Computed values

marcasite-type RuAs<sub>2</sub>, +1% equibiaxial strain in (001) | PET-MAD-S 1.6 (machine-learned potential) | softest optical mode frequency at q = 0 (negative if unstable) 128.5 cm^-1 | isotropic average of the lattice thermal conductivity tensor at 300 K 30.81 W/mK | directionally averaged lattice thermal conductivity at 300 K without isotope scattering 33.98 W/mK; vs experiment: unstrained RuAs2 (Pnnm): thermal conductivity 16 W/(m K) (polycrystal, 295 K, laser flash)
tetragonal Mo2B in I4/mcm | r2SCAN | rigidity modulus 157 GPa | Young's modulus 402 GPa
rhombohedral RbOsO3 in R-3m | r2SCAN | enthalpy of formation -1.4 eV/atom
rhombohedral LuRbS<sub>2</sub> in R-3m, no. 166 | r2SCAN | calculated min. direct gap 3.498 eV